Simulation summary

triclinic CuSeO3 (P-1)
functional: r2SCAN
calculated smallest valence-to-conduction band separation at the same k-point: 1.03 eV

t-LiFeO2 (Pna21)
functional: r²SCAN+U
DOS effective mass m_d* of the conduction band: 17 mₑ
300 K effective density of conduction-band states N_C: 1.8e+21 cm^-3
energy of the next same-spin conduction band above the lowest conduction band: 0.00 eV
m_h*: 3.7 mₑ
valence-band density-of-states effective mass: 4.0 mₑ
hole effective density of states (Nv) at 300 K: 2e+20 cm^-3

orthorhombic UWB4 (Cmmm), ε_biax = +1% in the (001) plane
functional: PBEsol
density of electronic states g(E) within roughly 0.4 eV on either side of the Fermi level: 0.831 states/eV per atom
spin polarization P close to the Fermi level: 14.70 %
strain energy: 2.668 meV atom⁻¹
mean in-plane stress (negative in compression): 4.228 GPa

tetragonal Cu2RuO5 (P4mm)
functional: r2SCAN
Néel temperature T_N: 200 K
mean-field ordering temperature: 410 K
paramagnetic Curie–Weiss temperature: -318 K

rhombohedral HgGa4As4Se (R3m), Li replacing Hg
functional: HSE06
transition level ε(0/-1) measured from the VBM: 0.02 eV
transition level ε(0/-1) measured down from the CBM: 0.96 eV

orthorhombic AuF2 (Cmce), T/K = 300
functional: r²SCAN+rVV10
median heat-carrier MFP: 7.4 nm
median group speed of heat-conducting phonon modes: 1.8 km/s
thermal-conductivity-weighted median phonon lifetime: 4.3 ps

monoclinic SrTe2F10 (C2/c), n-type conduction
functional: HSE06 + spin-orbit coupling
maximum PF/τ at 300 K: 7.6 ×10¹⁰ W/(m K² s)
maximum PF/τ at 600 K: 11 ×10¹⁰ W/(m K² s)
maximum PF/τ at 900 K: 13 ×10¹⁰ W/(m K² s)

lanthanum-silicon-oxygen glass (18.2 at.% La, 18.2 at.% Si and 63.6 at.% O), O self-interstitial, site average at E_F = E_v, μ from the O2 molecule
functional: r2SCAN
remark: the same calculation in HSE06 failed its lab check; a learned potential made the glass
defect formation energy E_f in the -1 charge state: 1.87 eV
defect formation energy E_f in the -2 charge state: 2.84 eV

trigonal Ca6Sn2O (P-3m1)
functional: r2SCAN
modulus of elasticity in shear: 29.4 GPa
modulus of elasticity: 71.2 GPa
Poisson's ratio: 0.21
D_calc: 3.46 g cm⁻³
incompressibility K: 41.3 GPa
universal anisotropy index (5G_V/G_R + K_V/K_R − 6): 0.46

HfTiO4 (P21212), electrons
functional: r²SCAN + spin-orbit coupling
remark: The electrons are so heavy that they may hop rather than move in bands, which the calculation assumes
S (900 K, doping 1e+18 cm⁻³): -866 uV/K
S (900 K, doping 1e+19 cm⁻³): -668 uV/K
S (900 K, doping 1e+20 cm⁻³): -470 uV/K
S (900 K, doping 1e+21 cm⁻³): -273 uV/K

PtSn (Pnma)
functional: r2SCAN
formation energy: -0.5 eV/atom
measured: PtSn (P63/mmc): formation enthalpy = -0.6071 eV/atom (298 K, direct calorimetry)

rhombohedral KLiTlSb (R3m)
functional: PET-OMAD-S (machine-learned potential)
C44: 7.71 GPa
Voigt-Reuss-Hill Poisson ratio ν_VRH: 0.268
v_L (polycrystal): 2.563 km/s
v_t (polycrystal): 1.443 km/s
Debye temperature (elastic): 151.9 K

orthorhombic CaZnAuAl (Cmc21)
functional: HSE06
remark: doubtful: it includes the strain energy of another functional's geometry
formation energy: -0.5 eV/atom

Mg4MnSe5 (I-4)
functional: r²SCAN+rVV10
modulus of elasticity in shear: 16 GPa
modulus of elasticity: 45 GPa

tetragonal Ce2PuO4Te (P4/mmm)
functional: r²SCAN+U
local magnetic moment on Ce: 0.80 μB
local magnetic moment on Pu: 3.97 μB
local magnetic moment on O: -0.04 μB

2H-VTe2
functional: rVV10
lowest q = 0 optical phonon frequency ν_opt (minus sign if imaginary): 21.26 cm-1

triclinic La3GdN4 (P1)
functional: r2SCAN
cell volume per atom: 18 Å³/atom

monoclinic IrSbP (P21/c), hole carriers
functional: HSE06 + spin-orbit coupling
S (300 K, doping 1e+18 cm⁻³): 497 uV/K
S (300 K, doping 1e+19 cm⁻³): 306 uV/K
S (300 K, doping 1e+20 cm⁻³): 147 uV/K
S (300 K, doping 1e+21 cm⁻³): 46 uV/K

wurtzite CdTe (P63mc), Te self-interstitial
functional: HSE06
transition level ε(+2/+1) measured from the VBM: 0.06 eV
transition level ε(+2/+1) measured down from the CBM: 1.55 eV
transition level ε(+1/0) measured from the VBM: 0.39 eV
transition level ε(+1/0) measured down from the CBM: 1.22 eV

tetragonal NaAgZnSnS4 (I-4)
functional: PBEsol
remark: doubtful
ε_s: 9

monoclinic Al2Se2S (Cm)
functional: r²SCAN+D3(BJ)
electron effective mass m*: 0.55 mₑ

orthorhombic BaIrSb2 (Cmcm)
functional: r2SCAN
incompressibility: 70 GPa

orthorhombic NaP (P212121)
functional: r2SCAN
modulus of elasticity in shear: 14.7 GPa
modulus of elasticity: 37.9 GPa
Poisson's ratio: 0.29
D_calc: 2.11 g cm⁻³
incompressibility K: 29.8 GPa
universal anisotropy index (5G_V/G_R + K_V/K_R − 6): 0.72

amorphous HfO2 with a Bi3Lu overlayer
functional: r2SCAN
remark: a learned potential made the glass; this method failed a lab check: effective work function on HfO₂
effective work function of the metal on the dielectric: 3.636 eV